Experimental results

composition, source, cell volume
"Pr(OH)3 (hexagonal, P63/m, 14 atoms per cell)", lab-measured, "135.8 Å³, or 9.70 Å³ per atom"
"MgZn2 (C14, P63/mmc, Z = 4, Kossel technique)", lab-measured, "201.7 Å³, or 16.81 Å³ per atom"
"CrF2 (P21/c, 6 atoms per cell, diffraction)", lab-measured, "77.75 Å³, or 12.96 Å³ per atom"
"C9H10ClNO2 (P-1, Z = 2, 120 K, diffraction)", lab-measured, "458.4 Å³, or 9.97 Å³ per atom"
"K4B10H4O19 (C2/c, 148 atoms per cell, 293 K, diffraction)", lab-measured, "1637 Å³, or 11.06 Å³ per atom"
"Cs2LiMnC6N6 (Fm-3m, Z = 4, diffraction)", lab-measured, "1214 Å³, or 18.96 Å³ per atom"
"Be13Np (NaZn13 type, Fm-3c, 112 atoms per cell, Np-rich side of homogeneity range)", lab-measured, "1079 Å³, or 9.63 Å³ per atom"
"Rb3Mo15Se17 (P63/m, 70 atoms per cell, diffraction)", lab-measured, "1636 Å³, or 23.38 Å³ per atom"